First-principles data

We ran GGA-PBEsol on ZnCd3O4 (Pmmm) and found that its lowest zone-center optical phonon frequency (negative if imaginary) is -106.6 cm⁻¹.
We ran GGA-PBEsol on Au3In (P4/mmm, No. 123) and found that its lowest zone-center optical phonon frequency (negative if imaginary) is 54.94 cm⁻¹, its 300 K lattice-scattering resistivity in the basal plane is 9.307 micro-ohm cm, its phonon contribution to the c-axis resistivity at 300 K is 11.54 micro-ohm cm, its electron-phonon coupling parameter is 0.554 and its mean free path of electrons at 300 K is 9.993 nm.
We ran MACE-MPA-0 (machine-learned potential) on Zr2TiN3 (Immm, No. 71) and found that its lowest zone-center optical phonon frequency (negative if imaginary) is 103.5 cm⁻¹.
We ran GGA-PBEsol on Ca3MgAg2 (P4/mmm) and found that its lowest zone-center optical phonon frequency (negative if imaginary) is 60.03 cm⁻¹, its 300 K lattice-scattering resistivity in the basal plane is 13.13 micro-ohm cm, its phonon contribution to the c-axis resistivity at 300 K is 15.12 micro-ohm cm, its electron-phonon coupling parameter is 0.332 and its mean free path of electrons at 300 K is 9.214 nm.
We ran PET-OMat-S (machine-learned potential) on MgHfNiZn (F-43m) (on the lattice of MgHfPtZn) and found that its lowest zone-center optical phonon frequency (negative if imaginary) is 91.00 cm⁻¹.
We ran r2SCAN meta-GGA on RhPdCuAl (F-43m, No. 216) (at a pressure of 12 GPa) and found that its lowest zone-center optical phonon frequency (negative if imaginary) is 202.5 cm⁻¹.
When hexagonal-diamond Ge (relaxed from the hexagonal diamond structure) is calculated with GGA-PBEsol, the lowest zone-center optical phonon frequency (negative if imaginary) is 50.41 cm⁻¹, the Tr(κL)/3 at 300 K is 40.69 W/m·K, the κ_lat ⊥ c at 300 K is 41.88 W/m·K, the c-axis phonon thermal conductivity κph at T = 300 K is 38.30 W/m·K and the mean phonon thermal conductivity κph at 300 K, excluding phonon-isotope scattering is 45.27 W/m·K. In the lab, Ge (Fd-3m) shows a thermal conductivity of 60 W/(m K) (300 K, handbook value) and a thermal conductivity of 60 W/(m K) (bulk). In the lab, Ge (diamond, Fd-3m) shows a thermal conductivity of 59.9 W/(m K) (300 K).
We ran PET-OMat-S (machine-learned potential) on Ca3Ag2Sn (P4/mmm, No. 123) and found that its lowest zone-center optical phonon frequency (negative if imaginary) is 58.77 cm⁻¹.